- Y6MgSi2Se14 in P3: r2SCAN shifted to the HSE06 gap refractive index at 589 nm (across c) 2.89, refractive index at 589 nm (along c) 2.92
- CuMg4O5 in C2/m: r2SCAN net moment 0.0 μB per atom
- La2MoO5 in I4/m: r2SCAN+U electron density of states mass 12 m_e, effective density of conduction states at 300 K 1.1e+21 per cm³, distance to the next conduction band of its spin 0.00 eV, hole mass 6.7 m_e, hole density of states mass 11 m_e, effective density of valence states at 300 K 8.8e+20 per cm³
- ZrWGe2Si2 in C2/m: r2SCAN density of states within about 0.2 eV of the Fermi level 0.289 states/eV per atom, Drude plasma energy (mean over directions) 5.021 eV, resistivity times mean free path, ρλ (mean over directions) 15.61 10⁻¹⁶ Ω m²
- Sr3Pd2Ge3 in Cmcm: r2SCAN resistivity times mean free path along worst axis 33.9 ×10⁻¹⁶ Ω m²
- Ag2CdSiTe2Se2 in C2: r2SCAN and r2SCAN+rVV10 (remark: signs depend on the cell's orientation) Pockels coefficient (r12) -0.43 pm/V, Pockels coefficient (r61) -0.36 pm/V
- RhRuNbO6 in P-31c: r2SCAN states at the Fermi level 0.30 per eV per atom
- Fr2PbCl4 in I4/mmm: r2SCAN r2SCAN gap without the coupling 2.93 eV
- AlB3N4 in P-4m2, at 3 GPa: GFN1-xTB (tight binding) volume 7 Å³ per atom
- Li2NiO2 in P-3m1: r2SCAN+U field gradient Vzz (Li) 0.087 ×10²¹ V/m², field gradient's asymmetry (Li) 0.00, quadrupole coupling size (Li) 0.084 MHz, highest NQR line (Li) 0.042 MHz, field gradient Vzz (Ni) -0.26 ×10²¹ V/m², field gradient's asymmetry (Ni) 0.00
- monoclinic AlNbO4: an optimally tuned hybrid (PBE-based, with a spin-orbit correction) calculated excess of the least direct gap over the band gap, by the optimally tuned hybrid 0.24 eV
- L21 Pd2MnSn: r2SCAN rms displacement along one axis at 0 K (Pd) 0.044 Å, rms displacement along one axis at 0 K (Mn) 0.046 Å, rms displacement along one axis at 0 K (Sn) 0.038 Å
- MgZrN2 in I4_1/amd: HSE06 with spin–orbit coupling undoped conductivity over relaxation time (a, 900 K) 0.00052 ×10¹⁸ per Ω m s, undoped conductivity over relaxation time (c, 900 K) 0.00016 ×10¹⁸ per Ω m s
- RbCrUO6 in P2_1/c: r2SCAN+U largest atomic moment 0.80 μB, magnetisation 0.00 T, lead of parallel spins over the best other order -2 meV per magnetic atom
- Ag2PSe5 in P1: r2SCAN+rVV10 nearest neighbours (P–Se) 2.23 Å, nearest neighbours (Se–Se) 2.35 Å, nearest neighbours (Ag–Se) 2.54 Å
- Cu2HgGeS4 in P1: PBEsol volume 20 Å³ per atom [expt.: Cu2HgGeS4 (I-42m): volume = 19.84 Å³/atom (diffraction)]